First-principles data

CsIn$_7$S$_9$ (No. 59), at 600 K by r2SCAN+rVV10 → frequency below which heat is carried (50%) 40 cm-1, frequency below which heat is carried (90%) 131 cm-1
pyrite-type nickel(II) fluoride by BEEF-vdW → volume 11 Å³/atom; vs lab value: NiF2 (P42/mnm): volume 11.12 Å³/atom (diffraction)
Cu$_3$AsTe$_4$ (No. 121) by r2SCAN+rVV10 → states at Fermi level with spin-orbit coupling 0.26 per eV per atom
BaSr$_5$SPo$_3$Te$_2$ (No. 8) by GAM → hole mass (harmonic mean over directions) 0.369 m_e
Nb$_{12}$Ga$_3$Sn (No. 47) by r²SCAN → colour CIELAB (L*) 80, colour CIELAB (a*) 1, colour CIELAB (b*) 3, colour CIELAB (C*) 3
C$_8$H$_{15}$N$_5$O$_8$ (No. 2) by r2SCAN+rVV10 → mean Bader basin volume (C) 5.5 Å³, mean Bader basin volume (H) 3.3 Å³, mean Bader basin volume (O) 16.2 Å³, mean Bader basin volume (N) 14.6 Å³
BaSrIn2P2 (P-3m1) by LDA → lowest optical phonon at the zone centre (negative if imaginary) 69.88 cm⁻¹
VAu2 (Cmcm), +3.6% biaxial strain in the (010) plane, other dimensions held by HSE → calculated band gap 0.0 eV
SrTl2O2 (R-3m), sheet, 1 layer by vdW-DF-cx → calculated band gap 2.3 eV
KCdGeAs2 (P-1) by r2SCAN+rVV10, without spin-orbit coupling, over all directions → mean electron effective mass 0.44 m_e
C$_{10}$H$_{16}$MoN$_6$ (No. 2) by r2SCAN+rVV10 shifted to the HSE06 gap → refractive index at long wavelengths 1.91, electronic permittivity 3.65, refractive index at 589 nm 2.14, birefringence at long wavelengths 0.391, birefringence at 589 nm 0.844, onset of direct absorption at 1 per μm 2.14 eV
CsSbTeO$_6$ (No. 149) by AK13 → mean electronic relative permittivity 2.712, long-wavelength refractive index (mean over directions) 1.647, birefringence (extraordinary less ordinary index) -0.198
Sc$_4$NiPt$_3$ (No. 47) by r²SCAN (remark: metallic, and in good metals electrons carry most of the heat) → bulk over shear modulus 3.06, longitudinal sound speed 4.52 km/s, transverse sound speed 2.16 km/s, mean sound speed 2.43 km/s, Debye temperature 280 K, minimum lattice thermal conductivity 0.74 W/(m K)
Nb$_{1.5}$Ta$_{0.5}$O$_5$ (No. 15), disordered solid solution by HSE → calculated band gap with spin-orbit coupling 4.17 eV, calculated least direct gap 4.39 eV, calculated gap bowing 0.49 eV
WNiP$_8$ (No. 163) by r²SCAN → bulk modulus 153 GPa
ErZnAsO (P4/nmm) by r2SCAN + SOC → undoped Seebeck coefficient (900 K) 361 μV/K